Simulation summary

Sr3FeCu2O6 (C2/m) / PBEsol / volume per atom: 13 Å^3/atom
MgZn3S2Se2 (R3m, No. 160) / MACE-MPA-0 (machine-learned potential) / volume per atom: 18 Å^3/atom
Ag2CdGeTe4 (I-42m, No. 121) / r2SCAN / volume per atom: 32 Å^3/atom
MgMoPt6 (P4/mmm, No. 123) / r2SCAN / volume per atom: 15 Å^3/atom
Li7NbO6 (R3) / r2SCAN / volume per atom: 9 Å^3/atom
ScZrPSe (R3m, No. 160) / SCAN+rVV10 / volume per atom: 20 Å^3/atom
AlB2-type TaB2 / r²SCAN+SOC / volume per atom: 9 Å^3/atom; vs experiment: volume 8.81 Å³/atom (diffraction)
TiNbSn2As2 (P4mm, No. 99) / LDA / volume per atom: 19 Å^3/atom
ScRuIrSn (F-43m, No. 216) / r2SCAN / volume per atom: 16 Å^3/atom
La2Y2CSb2 (I4/mmm, No. 139) / r²SCAN+rVV10 / volume per atom: 27 Å^3/atom
Zr2S2SeTe (P3m1, No. 156) / rev-vdW-DF2 / volume per atom: 25 Å^3/atom
HfTaVO6 (P4_2nm, No. 102) / r²SCAN+U / volume per atom: 12 Å^3/atom